First-principles data

rutile IrO2 by r²SCAN => volume per atom 10.6 Å³/atom [experiment: volume 10.68 Å³/atom (diffraction)]